DFT results

compound & space group & method & remark & ΔHf [eV atom⁻¹] & measured \\
\hline
tetragonal perovskite NaO3Ta & - & r2SCAN & - & -2.90 & NaO3Ta (orthorhombic perovskite, Pnma): formation enthalpy = -1378 kJ/mol, or -2.856 eV/atom (powder, 298 K, oxide melt solution calorimetry with thermochemical cycle) \\
La6SbSe2S3 & C2/m & r2SCAN+rVV10 & - & -2.23 & - \\
orthorhombic LaO3Ti & - & r2SCAN & - & -3.52 & - \\
Ge2Si4Ta3 & C2, monoclinic & SCAN+rVV10 & doubtful: it includes the strain energy of another functional's geometry & -0.36 & - \\
Ag3Ni2O4 & P6_3/mmc, hexagonal & r2SCAN & - & -0.69 & - \\
Co4Ni & Immm, orthorhombic & PBEsol & - & 0.01 & - \\
LaPuNI2Br & C2/m & r2SCAN+rVV10 & - & -1.82 & - \\
Ni3AgAs3 & Pmmn & r2SCAN+rVV10 & - & -0.23 & - \\
Al2CoPt & P2_1, monoclinic & rVV10 & doubtful: it includes the strain energy of another functional's geometry & -0.68 & - \\
M'-O4TaY & P2/c, monoclinic & r2SCAN & - & -3.56 & formation enthalpy = -2067 kJ/mol (M' monoclinic, powder, 298 K, oxide melt solution calorimetry with literature oxide enthalpies) \\
MnO6Tl3 & R-3, rhombohedral & r2SCAN & - & -1.09 & - \\
Ga2RuSc4Zn & R-3m, rhombohedral & r2SCAN & - & -0.63 & - \\
CdFNa2O4P & Pnma, orthorhombic & r2SCAN & - & -2.39 & - \\
PY5 & R-3m, rhombohedral & r2SCAN+D3(BJ)-ATM & - & -0.54 & - \\
La3As2Se & P-3m1 & r2SCAN+rVV10 & - & -2.03 & - \\
Pb3CdS4 & Pmm2 & MS0 & doubtful: it includes the strain energy of another functional's geometry & -0.48 & - \\
SeZn & - & MACE-MPA-0 (a learned potential that was trained on PBE), at its own relaxed structure and not DFT's & - & -0.73 & formation enthalpy = -163 kJ/mol, or -0.8447 eV/atom (298 K) \\
Cu2O5Se & C2/c, monoclinic & r2SCAN+U+rVV10 & - & -0.73 & - \\
P2Pd3Y & C2/m, monoclinic & r2SCAN & - & -0.95 & - \\
MnNiPtZn & I-4m2 & r2SCAN & - & -0.49 & - \\
calcite-type BGaO3 & R-3c, rhombohedral & r2SCAN+rVV10 & - & -2.40 & - \\
KScSe2 & P4/mbm & PBEsol & - & -1.28 & - \\
Al3Ga5P8 & R3m, rhombohedral & vdW-DF & doubtful: it includes the strain energy of another functional's geometry & -0.55 & - \\
spinel CdSe4Y2 & - & r2SCAN+rVV10 & - & -1.77 & - \\